DFT results

We ran r²SCAN+rVV10 fit to orders on CrSBr [Pmmn] and found that its spin-wave bandwidth (total-energy mapping method) is 81 meV, its Curie–Weiss temperature ΘCW from exchange parameters fitted to magnetic orderings is 330 K and its mean-field magnetic transition temperature from exchange constants fitted to the energies of spin configurations is 330 K. When it is measured, the highest magnon energy is 45 meV (roughly, by inelastic neutron scattering, on single crystals).